Within self-consistent phonons (a learned potential corrected by PBEsol, on DFT's structure as the potential relaxed it when warm), Pb$_2$(BO$_3$)Br (P321) is found to have a lattice vibrational contribution to the free energy at 300 K within SCPH on a PBEsol-corrected potential of 9.2 meV atom⁻¹, an average atomic volume at 300 K calculated within SCPH on a PBEsol-corrected potential of 20.76 Å^3/atom and a lattice anharmonicity σ from SCPH at 300 K, structure optimised using a machine-learned force field with a PBEsol correction of 0.26.
Sm4O4Se3 (Amm2) was studied in self-consistent phonons (a learned potential corrected by PBEsol, on DFT's structure as the potential relaxed it when warm), where its lattice vibrational contribution to the free energy at 300 K within SCPH on a PBEsol-corrected potential equals -3.0 meV atom⁻¹, its average atomic volume at 300 K calculated within SCPH on a PBEsol-corrected potential equals 18.87 Å^3/atom and its degree of anharmonicity at 300 K from SCPH with a PBEsol-corrected machine-learning potential equals 0.21. Experiment gives Sm4O4Se3 (Amm2) a volume of 19.02 Å³/atom (293 K, diffraction).